Fe3Cr2P6TeO24 [R3] was studied in r2SCAN+U, where its volume equals 11.8 Å^3/atom.
Y3AsTe2 [P-3m1] was studied in r2SCAN+rVV10, where its volume equals 27.4 Å^3/atom.
Within r2SCAN, Al4LiPd2 [R-3m, No. 166] is found to have a volume of 15.3 Å^3/atom.
ordered PbS0.25Te0.75 [R-3m, No. 166] was studied in PET-OMAD-S (machine-learned potential), where its volume equals 31.4 Å^3/atom.
fcc nickel was studied in HSE06, where its volume equals 10.8 Å^3/atom. In experiments on it, the volume is 10.94 Å³/atom (diffraction).
RbICl [P-1] was studied in MACE-MPA-0 (machine-learned potential), where its volume equals 44.2 Å^3/atom.
Within SOGGA, AlCr2Mn3 [P4/mmm, No. 123] is found to have a volume of 11.0 Å^3/atom.
GaH6Na3 [Fm-3m, No. 225] was studied in SG4, where its volume equals 11.6 Å^3/atom.
Within PET-MAD-S 1.6 (machine-learned potential), CsCl-type indium monoselenide is found to have a volume of 23.3 Å^3/atom.
GeSbScTe4 [R3m, No. 160] was studied in rev-vdW-DF2, where its volume equals 30.0 Å^3/atom.
S6Se2TaW3 [P3m1, No. 156] was studied in GFN1-xTB (tight binding), where its volume equals 17.4 Å^3/atom.
Within r2SCAN, Na2O20P4U3 [P-1, No. 2] is found to have a volume of 14.6 Å^3/atom.
Ni7Ta [Fm-3m, No. 225] was studied in PBEsol, where its volume equals 11.2 Å^3/atom.
Ag2Mg [C2/c, No. 15] was studied in r2SCAN, where its volume equals 17.7 Å^3/atom.
As2BeCdSb2Sn2 [Fmm2, No. 42] was studied in r2SCAN, where its volume equals 28.1 Å^3/atom.
Within r2SCAN, Ag2CaZn [Cmcm, No. 63] is found to have a volume of 21.5 Å^3/atom.